DFT results

rock-salt KF / HSE06@PBE / calculated band gap: 8.41 eV [expt.: band gap 10.8 eV]
ordered Cs0.5Rb0.5H (space group P4/mmm) / r²SCAN / calculated band gap: 2.48 eV
Ta3SnH2 (space group R32) / r²SCAN / calculated band gap: 0.00 eV
Si / B3LYP / calculated band gap: 1.89 eV [expt.: band gap 1.12 eV (adamantine, 300 K)]
RbCuTiP2 (space group P-4m2) / SCAN / calculated band gap: 0.86 eV
wurtzite BeTe / GW (G₀W₀@PBEsol) / calculated band gap: 3.00 eV [expt.: BeTe (F-43m): band gap 2.8 eV]
La4Y2O9 (space group C2/m) / GGA-PBE / calculated band gap: 3.85 eV
elpasolite Cs2AgSbCl6 / HSE / calculated band gap: 2.22 eV
TlPbLaSe6 (space group I422) / r²SCAN / calculated band gap: 0.46 eV
tetragonal GeO2, at 4 GPa / HSE06@PBE / calculated band gap: 3.64 eV [expt.: GeO2 (rutile, P42/mnm) at ambient pressure: band gap 4.68 eV]
VCrH (space group P4/nmm) / GGA-PBE / calculated band gap: 0.00 eV
ScAlN2 (space group P3m1), +1.5% uniaxial strain along [0001], other dimensions held / HSE / calculated band gap: 4.39 eV
TbCo2B2 (space group I4/mmm) / r²SCAN (remark: 4f levels left out) / calculated band gap: 0.00 eV
Y3SbTe2Cl2 (space group Cmmm) / DD-r2SCANH with spin-orbit coupling / calculated band gap: 1.10 eV
SrPt3Al2 (space group P6/mmm) / r²SCAN / calculated band gap: 0.00 eV
L12 AgPt3 / TPSS / calculated band gap: 0.00 eV
half-Heusler LuPdSb / HSE / calculated band gap: 0.43 eV
ordered Hf1.5Zr1.5C2 (space group P3m1), on the lattice of Hf3Ti3C4 / GGA-PBE / calculated band gap: 0.00 eV
PbBi2Po2Te2 (space group R-3m) / HSE / calculated band gap: 0.44 eV
CdSeMoO6, sheet, +1% biaxial strain in its plane / r²SCAN / calculated band gap: 3.73 eV
Sr2C3ON4(CO3) (space group P1) / HSE / calculated band gap: 3.75 eV
VO2F (space group P2_1/c) / r2SCAN+rVV10 / calculated band gap: 1.84 eV
W2MoS3Se3, sheet, +3.6% uniaxial strain in its plane, at right angles to a shortest lattice vector / HSE06@PBE / calculated band gap: 1.93 eV
rutile HfO2 / PW91 / calculated band gap: 3.90 eV [expt.: HfO2 (phase not stated): band gap 6.0 eV]